First-principles data

MnPdPtIn in #119; r2SCAN; V/N: 16.3 Å^3/atom
Ca7Zn24GeO32 in P1; B3LYP; V/N: 13.4 Å^3/atom
inverse Heusler Mn₂RuSn in #216; HSE06; V/N: 16.0 Å^3/atom
LaPtPd₂Ga₂ in #65; PBEsol; V/N: 17.9 Å^3/atom
V₅GaC₂ in #71; r2SCAN; V/N: 11.3 Å^3/atom
CsMg4PAs2 in P4/mmm, at 4.5 GPa; r2SCAN+D3(BJ); V/N: 23.0 Å^3/atom
ZnScCrS₄ in #74; r2SCAN; V/N: 19.2 Å^3/atom
ordered In₀.₂₅Al₀.₇₅As in #215, under uniaxial strain of -0.8% in the [001] direction; PET-MAD-S 1.6 (machine-learned potential); V/N: 24.1 Å^3/atom
Co₃NiIn₁₂ in #38, at p = 3 GPa; PBEsol; V/N: 19.5 Å^3/atom
W₂O₃IBr₃ in #8; rev-vdW-DF2; V/N: 23.7 Å^3/atom
Cs2Ag2MnCl6 in C2/m; r2SCAN+U+rVV10; V/N: 28.4 Å^3/atom
Hg₃(SO₄)₂(OH)₂·H₂O in #15; r2SCAN+rVV10; V/N: 11.2 Å^3/atom [lab value: volume = 11.41 Å³/atom (diffraction)]
Ca₉As₃N₂ in #164; r2SCAN; V/N: 23.2 Å^3/atom
Pt₅LiAg₂ in #139, under biaxial strain of +1.5% in the (001) plane; r2SCAN; V/N: 15.4 Å^3/atom
Ti₂Ta₄Ga₃C₃ in #15; r2SCAN; V/N: 13.9 Å^3/atom
ordered MgSn₀.₅Si₀.₅N₂ in #121; PBEsol; V/N: 12.1 Å^3/atom
RaSi₄O₉ in #188; r2SCAN; V/N: 12.5 Å^3/atom
Al2Ga3P2As3 in Cm; PBEsol; V/N: 21.7 Å^3/atom
ordered Sr₀.₅Ca₀.₅B₂C₂ in #124; PBEsol; V/N: 11.0 Å^3/atom
ordered Hf₂CoNiSi₀.₅Ge₃.₅ in #8; SevenNet-l3i5 (machine-learned potential); V/N: 15.7 Å^3/atom
LuZrN₂ in #166; r2SCAN; V/N: 12.5 Å^3/atom
BaLa₂MnO₆ in #71; r2SCAN+U; V/N: 15.5 Å^3/atom
MoCo₂ in #71, under biaxial strain of +1% in the (001) plane; r2SCAN; V/N: 12.5 Å^3/atom
3C-SiC in F-43m; GAM; V/N: 10.2 Å^3/atom [lab value: volume = 10.35 Å³/atom (diffraction)]
C₅H₈O₃S₂ in #14, at p = 1 GPa; r2SCAN+D3(BJ); V/N: 10.0 Å^3/atom [lab value: C5H8O3S2 (P21/c) at ambient pressure: volume = 11.37 Å³/atom (150 K, diffraction)]
Os₂Ir₃ in #166; revTPSS; V/N: 14.0 Å^3/atom
Y₂RhSn₄ in #38; r2SCAN; V/N: 24.7 Å^3/atom
Sr2Sc2O5 in C2/m; r2SCAN; V/N: 14.8 Å^3/atom
C15H12N4OS in P-1; r2SCAN+rVV10; V/N: 9.4 Å^3/atom
Pb5S2Se3 in I4/mmm, +3% biaxial strain in the (001) plane; mBEEF; V/N: 29.9 Å^3/atom
TaRuNiZn in #216; r2SCAN; V/N: 13.8 Å^3/atom
La₂GaSi₃ in #5; r2SCAN+SOC; V/N: 22.2 Å^3/atom